compound	symmetry	functional	remark	result	experiment
Rh6B2P	C2/m	r²SCAN	-	energy above hull 72 meV/atom; cohesive energy 5.80 eV/atom; states at Fermi level 0.37 per eV per atom; unenhanced Sommerfeld coefficient 7.92 mJ/(mol K²); density 9.72 g/cm³	-
Rb2AgCaBr6	P4/mmm	r2SCAN+rVV10	-	energy above hull 55 meV/atom; cohesive energy 3.17 eV/atom; states at Fermi level 0.33 per eV per atom; unenhanced Sommerfeld coefficient 7.7 mJ/(mol K²); density 4.01 g/cm³	-
hexagonal SmPtP	P-6m2	r²SCAN	4f levels left out	energy above hull 0.0 meV/atom; states at Fermi level 0.43 per eV per atom; unenhanced Sommerfeld coefficient 3.03 mJ/(mol K²); density 10.53 g/cm³; formation energy with spin-orbit coupling -1.502 eV/atom	-
Mn3Cr3Se8	R-3m	r²SCAN	-	energy above hull 13 meV/atom; cohesive energy 3.75 eV/atom; states at Fermi level 0.18 per eV per atom; unenhanced Sommerfeld coefficient 6.0 mJ/(mol K²); density 5.17 g/cm³	-
tetragonal TiAgZn	P4/nmm	r²SCAN	-	energy above hull 68 meV/atom; cohesive energy 3.12 eV/atom; states at Fermi level 0.40 per eV per atom; unenhanced Sommerfeld coefficient 2.82 mJ/(mol K²); density 7.58 g/cm³	-
YCoAs2	P4/nmm	r²SCAN	-	energy above hull 130 meV/atom; cohesive energy 4.53 eV/atom; states at Fermi level 0.53 per eV per atom; unenhanced Sommerfeld coefficient 5.00 mJ/(mol K²); density 6.80 g/cm³	-
tetragonal MoMnRh14	P4/mmm	r²SCAN	-	energy above hull 32 meV/atom; cohesive energy 5.42 eV/atom; states at Fermi level 1.12 per eV per atom; unenhanced Sommerfeld coefficient 42.2 mJ/(mol K²); density 11.96 g/cm³	-
tetragonal CeRuSi3	I4mm	r²SCAN	-	energy above hull 0.0 meV/atom; cohesive energy 5.59 eV/atom; states at Fermi level 0.75 per eV per atom; unenhanced Sommerfeld coefficient 8.90 mJ/(mol K²); density 6.18 g/cm³	Sommerfeld coefficient 62.5 mJ/(mol K²) (at low temperatures, from the heat capacity, on a polycrystal)
rhombohedral YRu2RhGa4	R-3m	r²SCAN	-	energy above hull 75 meV/atom; cohesive energy 4.74 eV/atom; states at Fermi level 0.42 per eV per atom; unenhanced Sommerfeld coefficient 8.00 mJ/(mol K²); density 8.64 g/cm³	-
tetragonal YRh2Si2	P4/nmm	r²SCAN	-	energy above hull 67 meV/atom; cohesive energy 5.99 eV/atom; states at Fermi level 0.53 per eV per atom; unenhanced Sommerfeld coefficient 6.25 mJ/(mol K²); density 7.11 g/cm³	-
orthorhombic BaRhIn3	Pnma	r²SCAN	-	energy above hull 57 meV/atom; cohesive energy 3.48 eV/atom; states at Fermi level 0.54 per eV per atom; unenhanced Sommerfeld coefficient 6.35 mJ/(mol K²); density 7.51 g/cm³	-
orthorhombic Ca3Cu4Ge4	Immm	r²SCAN	-	energy above hull 7 meV/atom; cohesive energy 3.86 eV/atom; states at Fermi level 0.38 per eV per atom; unenhanced Sommerfeld coefficient 9.7 mJ/(mol K²); density 5.28 g/cm³	-
tetragonal CaY3Rh4	P4/mmm	r²SCAN	-	energy above hull 5 meV/atom; cohesive energy 5.28 eV/atom; states at Fermi level 0.38 per eV per atom; unenhanced Sommerfeld coefficient 7.20 mJ/(mol K²); density 7.54 g/cm³	-
double perovskite La2CuIrO6	P-1	r²SCAN	-	energy above hull 22 meV/atom; cohesive energy 5.89 eV/atom; states at Fermi level 0.19 per eV per atom; unenhanced Sommerfeld coefficient 4.5 mJ/(mol K²); density 8.32 g/cm³; formation energy with spin-orbit coupling -2.309 eV/atom	-
monoclinic SrMg11Pd	C2/m	r²SCAN	-	energy above hull 25 meV/atom; cohesive energy 2.05 eV/atom; states at Fermi level 0.54 per eV per atom; unenhanced Sommerfeld coefficient 16.6 mJ/(mol K²); density 2.52 g/cm³	-
SrPd3AgAu	P-6m2	r²SCAN	-	energy above hull 5 meV/atom; cohesive energy 3.85 eV/atom; states at Fermi level 0.37 per eV per atom; unenhanced Sommerfeld coefficient 5.28 mJ/(mol K²); density 10.04 g/cm³; formation energy with spin-orbit coupling -0.448 eV/atom	-